DFT results

[rVV10] K3Ta2AsSe11 (Cc): cell volume per atom = 28.4 Å^3/atom [measured: volume 27.78 Å³/atom (diffraction)]
[DFT-PBEsol] wurtzstannite Cu2ZnGeS4, +1.6% uniaxial deformation along [010]: cell volume per atom = 18.4 Å^3/atom
[DFT (r2SCAN)] Ir2CrGa (I4/mmm): cell volume per atom = 13.7 Å^3/atom
[vdW-DF-C09] MgTaCu2 (Pmmm): cell volume per atom = 14.5 Å^3/atom
[r2SCAN+D3(BJ)-ATM] BaSr2Sc2O6 (I4/mmm): cell volume per atom = 15.7 Å^3/atom
[DFT (r2SCAN)] BaCuZn12 (Fm-3c): cell volume per atom = 16.0 Å^3/atom
[PET-OMAD-S (machine-learned potential)] Ag3Cu2 (C2/m): cell volume per atom = 14.6 Å^3/atom
[BEEF-vdW] InGa3N4 (Pmm2): cell volume per atom = 12.9 Å^3/atom
[r2SCANh] InVO4 (Pca21): cell volume per atom = 10.6 Å^3/atom [measured: InVO4 (Cmcm): volume 13.53 Å³/atom (diffraction)]
[DFT (r2SCAN)] SrBiNbO6 (P-31c): cell volume per atom = 15.3 Å^3/atom
[PET-OMAD-S (machine-learned potential)] ferroelectric LiTaO3 (R3c): cell volume per atom = 10.5 Å^3/atom [measured: volume 10.56 Å³/atom (diffraction)]
[DFT (r2SCAN)] Sc2Ni2Ag (P4/mbm): cell volume per atom = 16.2 Å^3/atom
[DFT (r2SCAN)] La7VO7Se5 (Cmcm): cell volume per atom = 20.9 Å^3/atom
[DFT (r2SCAN)] LiCo2SbSe4 (I-42m), -0.5% equibiaxial strain in (001): cell volume per atom = 22.1 Å^3/atom
[DFT (r2SCAN)] LiDy2VO6 (Pm): cell volume per atom = 12.7 Å^3/atom
[r2SCAN+rVV10] Ce2Ga2IBr (P3m1): cell volume per atom = 29.9 Å^3/atom
[DFT (r2SCAN)] Co2MnGa0.75Sb0.25 (Fm-3m), random substitutional alloy: cell volume per atom = 11.9 Å^3/atom
[vdW-DF-C09] LaIrGe3 (I4mm): cell volume per atom = 19.9 Å^3/atom
[DFT-PBEsol] TiMo5 (Cmmm): cell volume per atom = 15.3 Å^3/atom
[DFT-PBEsol] CuGeP2 (I-42d), +2% equibiaxial strain in (001): cell volume per atom = 18.6 Å^3/atom
[PET-OMat-S (machine-learned potential)] FeNi5 (Cmmm): cell volume per atom = 10.9 Å^3/atom
[DFT (r2SCAN)] SrCa3Ag (Cm): cell volume per atom = 38.3 Å^3/atom
[DFT (r2SCAN)] K5Ni3N3 (P-62m): cell volume per atom = 21.7 Å^3/atom
[DFT (r2SCAN)] Ca3B2N4 (Immm): cell volume per atom = 13.6 Å^3/atom